According to DFT (PBEsol), BaSrCl4 (P4/mmm, no. 123) has a volume of 29 Å³/atom.
According to r2SCAN meta-GGA, YRhAl2 (Cmcm, no. 63) has a volume of 19 Å³/atom.
According to r2SCAN meta-GGA, CsRbAl2Ti2O8 (P-4, no. 81) has a volume of 19 Å³/atom.
At the r2SCAN meta-GGA level, KF (Cmcm) shows a volume of 17 Å³/atom. In experiments on KF (Fm-3m), the volume is 19.11 Å³/atom (diffraction).
At the r2SCAN meta-GGA level, AgHg2AsO4 (Pbam, no. 55) shows a volume of 17 Å³/atom. In the lab, it shows a volume of 16.38 Å³/atom (diffraction).
At the SevenNet-0 (machine-learned potential) level, tetragonal PTO (under biaxial strain of +2.4% in the (001) plane) (remark: doubtful: it relaxed to a cell whose proportions differ from the given one's by over 8%) shows a volume of 14 Å³/atom. When unstrained PbTiO3 (P4mm) is measured, the volume is 12.67 Å³/atom (158 K, diffraction).
At the r2SCAN+rVV10 level, LaPtAs (I41md) shows a volume of 22 Å³/atom.
At the DFT-LDA level, InBN2 (P-3m1) shows a volume of 13 Å³/atom.
According to r2SCAN meta-GGA, potassium metavanadate (Pbcm, no. 57) has a volume of 16 Å³/atom. Measurements on it find a volume of 15.87 Å³/atom (diffraction).
At the r2SCAN meta-GGA level, ZrPH (F-43m) shows a volume of 13 Å³/atom.
According to PET-OMat-S (machine-learned potential), ZrNbO4 (R-3m, no. 166) (uniaxial strain ε = -0.75% along [11-20]) has a volume of 11 Å³/atom.
According to r2SCAN+rVV10, Ag3SeBr (R3m) has a volume of 24 Å³/atom.
At the r2SCAN+rVV10 level, MnGa2 (Cmmm, no. 65) shows a volume of 15 Å³/atom.
According to HSE06 hybrid DFT, rubidium dihydrogen phosphite (P1, no. 1) has a volume of 15 Å³/atom. Experiment gives RbH2PO3 (P21/c) a volume of 14.09 Å³/atom (150 K, diffraction).
At the SevenNet-l3i5 (machine-learned potential) level, c-boron nitride (under biaxial strain of -2% in the (001) plane) shows a volume of 6 Å³/atom. In experiments on unstrained BN (F-43m), the volume is 5.91 Å³/atom (diffraction).
At the r2SCAN+rVV10 level, aluminum oxybromide (Pca2_1, no. 29) shows a volume of 20 Å³/atom.